formula  space group  theory  remark  result  experiment
FeOsO4  P2_1/c  r2SCAN+U  -  largest atomic moment 3.93 μB; magnetisation 0.00 T; lead of parallel spins over the best other order -70 meV per magnetic atom  -
AlCr(BO3)2  R-3  hybrid DFT (HSE06)  -  largest atomic moment 2.50 μB; magnetisation 0.42 T; lead of parallel spins over the best other order 0.0 meV per magnetic atom  -
CuMnO2  C2/c  r2SCAN+U  -  largest atomic moment 3.40 μB; magnetisation 0.00 T; lead of parallel spins over the best other order -30.7 meV per magnetic atom  CuMnO2 (triclinic, magnetically ordered, P-1): ordered moment 3.05 μB (powder, for Mn, earlier neutron diffraction)
MnV2O7  C2  r2SCAN+U  -  largest atomic moment 2.52 μB; magnetisation 0.00 T; lead of parallel spins over the best other order -2 meV per magnetic atom  -
KReCl6  C2/c  DFT (r2SCAN)  -  largest atomic moment 1.24 μB; magnetisation 0.11 T; size of the spin polarisation at Fermi level 100 %; lead of parallel spins over the best other order 3 meV per magnetic atom  -
CsV2F6  Imma  r2SCAN+rVV10  -  largest atomic moment 1.93 μB; magnetisation 0.41 T; size of the spin polarisation at Fermi level 100 %; lead of parallel spins over the best other order 18 meV per magnetic atom  -
NpOs2Si2  I4/mmm  DFT (PBE)  -  largest atomic moment 3.38 μB; magnetisation 0.47 T; size of the spin polarisation at Fermi level 29 %; lead of parallel spins over the best other order 6 meV per magnetic atom  -
TiO(OH)  Pmn21  r2SCAN+U  -  largest atomic moment 0.65 μB; magnetisation 0.00 T; lead of parallel spins over the best other order -18 meV per magnetic atom  -
Sc2ReC3  P6_3/mmc  DFT (r2SCAN)  the magnetic order is undecided  largest atomic moment 0.37 μB; magnetisation 0.11 T; size of the spin polarisation at Fermi level 38 %; lead of parallel spins over the best other order 2 meV per magnetic atom  -
LuRu2In  Fm-3m  DFT (r2SCAN)  -  largest atomic moment 0.18 μB; magnetisation 0.06 T; size of the spin polarisation at Fermi level 15 %; lead of parallel spins over the best other order 0.6 meV per magnetic atom  -
Cr2AsP3  Pm  DFT (r2SCAN)  -  largest atomic moment 2.28 μB; magnetisation 0.00 T; lead of parallel spins over the best other order -147 meV per magnetic atom  -
NaBiV2O6  P4mm  DFT (r2SCAN)  -  largest atomic moment 0.79 μB; magnetisation 0.21 T; size of the spin polarisation at Fermi level 100 %; lead of parallel spins over the best other order 5.8 meV per magnetic atom  -
Li2MgSb  F-43m  DFT (r2SCAN)  the magnetic order is undecided  largest atomic moment 0.18 μB; magnetisation 0.11 T; size of the spin polarisation at Fermi level 30 %; lead of parallel spins over the best other order 14 meV per magnetic atom  -
CaLaCrO4  Cmc21  r2SCAN+U  -  largest atomic moment 2.31 μB; magnetisation 0.00 T; lead of parallel spins over the best other order -90 meV per magnetic atom  -
Mn2AsF  P-6m2  DFT (r2SCAN)  -  largest atomic moment 4.11 μB; magnetisation 0.00 T; size of the spin polarisation at Fermi level 0.0 %; lead of parallel spins over the best other order -128 meV per magnetic atom  -
Ca3Fe5O11  Pm  r2SCAN+U  the magnetic order is undecided  largest atomic moment 3.89 μB; magnetisation 0.23 T; lead of parallel spins over the best other order -68 meV per magnetic atom  -
Li2Fe3MoO6  Cm  r2SCAN+U  -  largest atomic moment 3.93 μB; magnetisation 0.00 T; lead of parallel spins over the best other order -20.8 meV per magnetic atom  -
NaCuMn2O6  Cmcm  r2SCAN+rVV10  the magnetic order is undecided  largest atomic moment 2.50 μB; magnetisation 0.00 T  -
lithium manganese(III) oxide  P2_1/c  DFT (r2SCAN)  -  largest atomic moment 3.27 μB; magnetisation 0.00 T; lead of parallel spins over the best other order -36 meV per magnetic atom  LiMnO2 (Pmmn): ordered moment 3.69 μB (for Mn, 11 K, neutron powder diffraction)
iron carbodiimide  P6_3/mmc  DFT (PBE)  -  largest atomic moment 3.13 μB; magnetisation 0.00 T; size of the spin polarisation at Fermi level 0.0 %; lead of parallel spins over the best other order -177 meV per magnetic atom  -
ScFe2Ga  I4/mmm  DFT (r2SCAN)  -  largest atomic moment 2.75 μB; magnetisation 0.00 T; size of the spin polarisation at Fermi level 0.0 %; lead of parallel spins over the best other order -64 meV per magnetic atom  -
CaNiF5  C2/m  r2SCAN+U  -  largest atomic moment 1.71 μB; magnetisation 0.11 T; lead of parallel spins over the best other order 0.0 meV per magnetic atom  -
Ba2CuNbO6  R-3m  DFT (r2SCAN)  -  largest atomic moment 1.03 μB; magnetisation 0.17 T; lead of parallel spins over the best other order 7 meV per magnetic atom  -
ordered Fe3Ga0.5Al0.5  P4/mmm  DFT (PBE)  -  largest atomic moment 2.39 μB; magnetisation 1.66 T; size of the spin polarisation at Fermi level 39 %; lead of parallel spins over the best other order 127 meV per magnetic atom  -
Ce2ThBr10  I4/mmm  r2SCAN+U  the magnetic order is undecided  largest atomic moment 1.00 μB; magnetisation 0.05 T; lead of parallel spins over the best other order 0.0 meV per magnetic atom  -
Eu2NF2  P3m1  DFT (r2SCAN)  -  largest atomic moment 6.39 μB; magnetisation 1.91 T; size of the spin polarisation at Fermi level 100 %; lead of parallel spins over the best other order 24 meV per magnetic atom  -
Sr2Fe2O5  Pmmm  DFT (r2SCAN)  -  largest atomic moment 3.49 μB; magnetisation 0.00 T; size of the spin polarisation at Fermi level 0.0 %; lead of parallel spins over the best other order -7.9 meV per magnetic atom  Sr2Fe2O5 (Pnma): ordered moment 4.5 μB (for Fe, 77 K)
ordered MnSe0.5S0.5  Pmc2_1  hybrid DFT (HSE06)  -  largest atomic moment 4.33 μB; magnetisation 0.00 T; lead of parallel spins over the best other order -96 meV per magnetic atom  -
MoCl3  C2/c  r2SCAN+rVV10  -  largest atomic moment 1.63 μB; magnetisation 0.00 T; lead of parallel spins over the best other order -210 meV per magnetic atom  -
VSe4  C2/c  r2SCAN+rVV10  -  largest atomic moment 1.33 μB; magnetisation 0.09 T  -
CuFeO3  R-3  r2SCAN+U  -  largest atomic moment 3.82 μB; magnetisation 0.72 T  -
ScMnBe4  Cmmm  DFT (r2SCAN)  -  largest atomic moment 3.34 μB; magnetisation 0.00 T; size of the spin polarisation at Fermi level 0.0 %; lead of parallel spins over the best other order -84 meV per magnetic atom  -